Co2SeCl2 in #119 | DFT-r2SCAN | net moment: 0.00 μB per atom
LiNbO3-type magnesium metastannate | r2SCAN+rVV10 | density-of-states mass of the electrons: 0.32 mₑ | electron mass in the lightest direction: 0.32 mₑ | electron mass in the heaviest direction: 0.34 mₑ | electrons' distance to the next band at their edge: 3.92 eV | density-of-states mass of the holes: 9.28 mₑ | hole mass in the lightest direction: 2.84 mₑ
LiRhSi in #194 | DFT-r2SCAN | density: 5.97 g/cm³ | cohesive energy: 4.52 eV/atom | states at Fermi level: 0.44 per eV per atom
SrCO3 (strontium carbonate) in #160 | DFT-HSE06 | calculated least direct gap: 6.46 eV
ThSe3 (thorium triselenide) in #11 | DFT-HSE06 | calculated least direct gap: 2.11 eV
RaBaNi2O6 in #187, temperature: 300 | r2SCAN+U | free path beyond which half of the heat is carried at 300 K by the Boltzmann equation in r2SCAN+U: 24.5 nm
ordered W0.5Mo0.5Se2 in #59, two-dimensional (2D) nanosheet, layer count 1 | DFT (LDA) | cleavage energy: 0.30 J/m²
LiGe2 in #216 | DFT-r2SCAN | calculated band gap: 0.00 eV
Ta2Ag in #164 | EAM (force field) (remark: doubtful: it relaxed to a cell whose proportions differ from the given one's by over 8%; without LO-TO splitting) | top optical phonon: 162 cm⁻¹
zinc-blende BP in F-43m, -1% uniaxial strain along [110] | GFN1-xTB (tight binding) | calculated smallest direct gap: 3.061 eV [measured: BP (F-43m): smallest direct gap 4.25 eV (film, photo- and electroreflectance)]
W3OsAl2Si6 in #123 | DFT (LDA) | depth of absorption at 30.4 nm by TDDFT: 29.8 nm | depth of absorption at 58.4 nm by TDDFT: 15.0 nm | reflectance at 30.4 nm by TDDFT: 0.23 % | reflectance at 58.4 nm by TDDFT: 37.1 %
KAlO2 in P41212 | DFT-HSE06 | calculated band gap: 5.64 eV